First-principles data

When Li4 Nb1 O12 Ta3 (#146) is calculated with GW (G0W0@r2SCAN), the quasiparticle residue at the top of the valence band is 0.76, the quasiparticle weight at the conduction band minimum is 0.80 and the calculated energy gap including spin-orbit interaction is 5.55 eV. Measurements on LiNb0.25Ta0.75O3 (alloy, R3c) find a band gap of 4.18 eV (diffuse reflectance).
We ran GW (G0W0@HSE06) on Bi1 Ge1 Te3 (#12) and found that its quasiparticle residue at the top of the valence band is 0.76 and its quasiparticle weight at the conduction band minimum is 0.77.
We ran GW (G0W0@r2SCAN) on Co2 Ga1 Nb2 Sb1 (#122) and found that its quasiparticle residue at the top of the valence band is 0.74 and its quasiparticle weight at the conduction band minimum is 0.75.
When Cu1 In1 O8 W2 (#15) is calculated with GW (G0W0@r2SCAN), the quasiparticle residue at the top of the valence band is 0.56 and the quasiparticle weight at the conduction band minimum is 0.71.
When calcium fluorotitanate (#225) is calculated with GW (G0W0@r2SCAN), the quasiparticle residue at the top of the valence band is 0.77 and the quasiparticle weight at the conduction band minimum is 0.78.
We ran GW (G0W0@r2SCAN) on LiBa4Sb3O12 (Im-3m) and found that its quasiparticle residue at the top of the valence band is 0.76, its quasiparticle weight at the conduction band minimum is 0.82 and its calculated energy gap including spin-orbit interaction is 4.03 eV.